{"compound": "Al2FeHf4O", "space_group": "#164", "method": "TASK", "DOS within ~0.2 eV of EF [states/eV per atom]": 0.508, "spin polarisation near the Fermi level [%]": 8.62, "largest local magnetic moment (spin contribution) [μB]": 1.652}
{"compound": "SnMn3", "space_group": "#194", "method": "MS-PBEl", "DOS within ~0.2 eV of EF [states/eV per atom]": 0.648, "spin polarisation near the Fermi level [%]": -6.16, "largest local magnetic moment (spin contribution) [μB]": 1.762, "measured": "ordered moment = 3 μB (for Mn, by neutron diffraction)"}
{"compound": "Ta3Mo5", "space_group": "Amm2", "method": "TM", "DOS within ~0.2 eV of EF [states/eV per atom]": 0.547}
{"compound": "A15 AuZr3", "space_group": "#223", "method": "hybrid DFT (HSE06)", "DOS within ~0.2 eV of EF [states/eV per atom]": 0.733}
{"compound": "Ti3MoCN", "space_group": "Amm2", "method": "DFT (r2SCAN)", "DOS within ~0.2 eV of EF [states/eV per atom]": 0.489}
{"compound": "CuPtZr4", "space_group": "#65", "method": "r2SCAN+rVV10", "DOS within ~0.2 eV of EF [states/eV per atom]": 0.704}
{"compound": "IrRh3", "space_group": "#221", "system": "+3% uniaxial deformation along [001], cell otherwise fixed", "method": "LDA+SOC", "DOS within ~0.2 eV of EF [states/eV per atom]": 1.327, "average band velocity magnitude at EF [10⁵ m/s]": 4.585}
{"compound": "AlGa3N3Sb", "space_group": "#160", "method": "DFT (PBEsol)", "DOS within ~0.2 eV of EF [states/eV per atom]": 0.337, "arithmetic mean of the Voigt and Reuss shear moduli [GPa]": 40.35, "isotropic Young's modulus in the Voigt–Reuss–Hill (VRH) scheme [GPa]": 108.9, "elastic tensor component C11 [GPa]": 175.4, "elastic tensor component C12 [GPa]": 104.0, "elastic tensor component C13 [GPa]": 82.73}
{"compound": "Rh3Sn", "space_group": "I4/mmm", "method": "DFT (r2SCAN)", "DOS within ~0.2 eV of EF [states/eV per atom]": 1.269, "average band velocity magnitude at EF [10⁵ m/s]": 2.157, "unscreened plasma energy averaged over polarisation directions [eV]": 4.173, "in-plane Drude plasma frequency [eV]": 4.327, "bare c-axis plasma frequency ωp,c [eV]": 3.848, "mean ρ0 × λ over crystal directions [10⁻¹⁶ Ω m²]": 8.728}
{"compound": "ZnSc2S", "space_group": "#63", "method": "DFT (r2SCAN)", "DOS within ~0.2 eV of EF [states/eV per atom]": 0.560}
{"compound": "Mn2HfSb2", "space_group": "#139", "method": "DFT (PBEsol)", "DOS within ~0.2 eV of EF [states/eV per atom]": 0.653, "spin polarisation near the Fermi level [%]": -11.45, "largest local magnetic moment (spin contribution) [μB]": 2.870}
{"compound": "Hf5C4O", "space_group": "#166", "system": "under uniaxial strain of -2% in the [11-20] direction", "method": "AM05", "DOS within ~0.2 eV of EF [states/eV per atom]": 0.275}